Formula & Space group & System & Theory & Remark & Atomic volume [Å3/atom] & lab value \\
\hline
Nd3FeGaS7 & P63 & - & r2SCAN & - & 22.0 & volume = 21.49 Å³/atom (293 K, diffraction) \\
tetragonal MgAl2Se4 & I-42m, #121 & - & PET-OMAD-S (machine-learned potential) & - & 24.6 & - \\
TiAl2 & P63/mmc & - & HSEsol+SOC & - & 15.5 & TiAl2 (Cmmm): volume = 16.09 Å³/atom (diffraction) \\
orthorhombic ZnIn2HfN4 & Pmn21, #31 & - & r2SCAN+rVV10 & - & 14.4 & - \\
tetragonal CoRh12Ir3 & P4/mmm, #123 & - & r2SCAN & - & 13.7 & - \\
orthorhombic GeC & Iba2, #45 & - & LDA & - & 11.1 & - \\
La2HfRh4As3 & P-4m2 & - & r2SCAN & - & 19.1 & - \\
rhombohedral CsBrF2 & R-3m, #166 & - & SCAN & doubtful: it relaxed to a cell whose proportions differ from the given one's by over 8% & 29.7 & - \\
La2AgAs2O & C2/m & +0.8% uniaxial strain along [001] & HSE06 & - & 22.4 & - \\
GdBiO2I2 & P4mm & - & r2SCAN+rVV10 & - & 24.3 & - \\
tetragonal Ba2FeZnN & P4/mmm, #123 & - & rev-vdW-DF2 & not the ground state; doubtful & 23.4 & - \\
Fe2AlS4 & Fd-3m & - & r2SCAN & - & 18.2 & - \\
InAs & - & - & HSE06+D3 & - & 27.4 & volume = 27.79 Å³/atom (diffraction) \\
CdTe & - & +1.6% uniaxial strain along [110] & LDA & - & 33.3 & unstrained CdTe (F-43m): volume = 34.01 Å³/atom (diffraction) \\
CsBiN & C2/m & -1% biaxial strain in the (010) plane & r2SCAN+SOC & - & 37.2 & - \\
ScCuSb2 & P4/nmm & - & r2SCAN & - & 21.0 & - \\
monoclinic TlAgAcBr5 & C2/c, #15 & - & r2SCAN+rVV10 & - & 35.6 & - \\
W & Im-3m & +2.25% uniaxial strain along [110] & r2SCAN & - & 16.1 & unstrained W (Im-3m): volume = 15.85 Å³/atom (298 K, diffraction) \\
orthorhombic Rh3Zn & Imm2, #44 & +0.75% biaxial strain in the (100) plane & r2SCAN & - & 13.8 & - \\
trigonal La9Co2NiBi3 & P-3m1, #164 & -1.2% uniaxial strain along [1-100] & PBEsol & - & 29.1 & - \\
cubic Zr4O & Pm-3m, #221 & - & r2SCAN & - & 18.8 & - \\
Pd6CuAl & P4/mmm & - & r2SCAN & - & 14.3 & - \\
tetragonal SrMg4In4 & P42/nmc, #137 & - & r2SCAN & - & 26.6 & - \\
orthorhombic FeCoB2 & Amm2, #38 & - & PBEsol & - & 7.6 & - \\
Ca2NiIr4Ge3 & P-4m2 & - & r2SCAN & - & 17.5 & - \\
triclinic MgBe3O4 & P1, #1 & - & HSE06 & - & 7.7 & - \\
monoclinic K8(BO2)(BO3)2 & C2/m, #12 & - & r2SCAN & - & 19.0 & - \\
tetragonal NbSnAs & P4/nmm, #129 & - & vdW-DF3-opt1 & - & 19.7 & - \\
tetragonal Nb5Se4 & I4/m, #87 & - & r2SCAN & - & 18.9 & - \\
β-Si3N4 & - & +1% biaxial strain in the (0001) plane & PET-OMat-S (machine-learned potential) & - & 10.8 & unstrained Si3N4 (P63/m): volume = 10.40 Å³/atom (295 K, diffraction) \\
rhombohedral ScZrAs2 & R-3m, #166 & - & r2SCAN & - & 20.3 & - \\
orthorhombic Li2NiSiO4 & Pmn21, #31 & - & r2SCAN+U & - & 10.0 & - \\